B in place of Si at the interface of Ti(0001) on 4H-SiC(0001), 3.05×10¹⁴ per cm² by r2SCAN meta-GGA (remark: a lone dopant may differ; an idealized interface; this method failed its lab check on Si and Ge) => electron Schottky barrier height shift, doped minus undoped 0.06 eV
C6H4B2O4 (space group #61) by r2SCAN+rVV10 shifted to the HSE06 gap => photon energy hν at the 1 per micron onset of direct absorption 4.80 eV, theoretical optical absorption onset relative to Eg 0.01 eV, photon energy hν at the 10 per micron onset of direct absorption 4.80 eV, linear absorption coefficient (direct transitions, 589 nm) 0.00 per μm, photovoltaic efficiency limit of a 0.5 μm film from direct optical transitions 0.0 %
rhombohedral RbLaS2(10-14) on top of cubic Si(110) by r2SCAN+rVV10 with HSE06 band edges => valence band lineup (RbLaS2 measured from Si) -2.04 eV, conduction band lineup (RbLaS2 measured from Si) 0.275 eV
Mn23B2C4 (space group Imm2) by r2SCAN meta-GGA => magnetic moment 0.0 Bohr magnetons per atom
yttrium silver silicide YAgSi (space group #186) by DFT (PBEsol) (remark: doubtful) => bulk resistivity at room temperature 37 uOhm cm
intermetallic Zn2MgAl2 (space group #139) by PET-MAD-S 1.6 (machine-learned potential) => lowest Γ-point phonon frequency excluding acoustic modes (imaginary reported as negative) 110.0 cm-1
intermetallic CaHgSn (space group #186) by r2SCAN meta-GGA => V/N 26 Å3/atom
manganese gallium chromium selenide Mn2GaCr3Se8 (space group #166) by r2SCAN meta-GGA => B0 72 GPa
(Y0.104In0.896)2O3 (space group #206), disordered solid solution by HSE06 hybrid DFT => theoretical E_gap 2.9 eV
C4H10Cl4S2Te (space group #4) by r2SCAN+rVV10 => electric field gradient Vzz at Te -5.86 ×10²¹ V/m², ηQ(Te) 1
intermetallic PdAl5 (space group #140) by r2SCAN meta-GGA => unscreened Drude plasma energy 4.49 eV, lowest bare plasma energy over all polarisations 3.58 eV, lowest plasmon energy 16.46 eV, localized surface plasmon resonance quality factor −ε1/ε2 at 633 nm 0.09, total solar absorptance of an opaque surface 33 %, visible transmittance T_vis at a film thickness of 10 nm 11 %
strontium tantalum molybdenum oxide Sr2TaMoO6 (space group #14) by r2SCAN+U => mh* along b 1.6 mₑ, effective mass of holes in the a direction 1.6 mₑ
Mo2SeS3 (space group P3m1) by r2SCAN with spin–orbit coupling (remark: The undoped crystal's own electrons and holes change the coefficient by 10 μV/K or more up to 10¹⁹ per cm³ at 900 K, and the second set's often at heavier doping and lower temperature too. Those values hang on the gap, and on giving electrons and holes the same relaxation time. r2SCAN usually makes a gap too narrow. HSE06 gives these bands a gap of 1.16 eV) => intrinsic a-axis conductivity per unit relaxation time (σa/τ) at T = 600 K 0.0039 ×10¹⁸ per Ω m s, intrinsic a-axis conductivity per unit relaxation time (σa/τ) at T = 900 K 0.088 ×10¹⁸ per Ω m s, undoped electrical conductivity over relaxation time along the c axis at 600 K 0.00083 ×10¹⁸ per Ω m s, undoped electrical conductivity over relaxation time along the c axis at 900 K 0.019 ×10¹⁸ per Ω m s
MgTe (magnesium telluride) (space group #129), no spin by r2SCAN+rVV10 => theoretical smallest valence-to-conduction band separation at the same k-point 2.34 eV; vs experimental value: MgTe (F-43m): band gap = 3.5 eV (quoted in the Experimental column of Table 1)
Cu3TiS2Te2 (space group #35) by DFT-LDA => density of states N(E) averaged over approximately EF ± 0.2 eV 0.604 states/eV per atom
antimonene/HgI2 heterobilayer by HSE06 with r2SCAN's spin-orbit shift => theoretical Eg(HgI2) 2.560 eV, theoretical Eg(antimonene) 1.466 eV